Task: estimate the SevenNet-l3i5 (machine-learned potential) result for YFe2CoC (P4/mmm, tetragonal).
Answer: cell volume per atom 12.1 A^3/atom

Q: What does LDA give for Zr2O (P4_2/mnm, tetragonal)?
A: The cell volume per atom is 15.2 A^3/atom.

In experiments on AgTlTe (Pnma), the volume is 27.63 Å³/atom (diffraction).
Task: estimate the r²SCAN result for AgTlTe (P4/nmm, tetragonal).
Answer: cell volume per atom 29.7 A^3/atom

In experiments on CuInS2 (I-42d), the volume is 21.20 Å³/atom (diffraction).
Task: estimate the r²SCAN result for CuAu-ordered CuInS2 (P-4m2).
Answer: cell volume per atom 21.2 A^3/atom

Task: estimate the r²SCAN result for Zr6CON2 (R3, rhombohedral).
Answer: cell volume per atom 14.7 A^3/atom

Q: What does r²SCAN give for Rb2Pd3PtO6 (R-3m, rhombohedral)?
A: The cell volume per atom is 17.8 A^3/atom.

Q: What does r²SCAN give for Rb4HClBr2 (P2/m, monoclinic) (-3% uniaxial deformation along [001])?
A: The cell volume per atom is 36.7 A^3/atom.

Task: estimate the r²SCAN+rVV10 result for Fr3PaTe4 (Cmmm, orthorhombic).
Answer: cell volume per atom 48.4 A^3/atom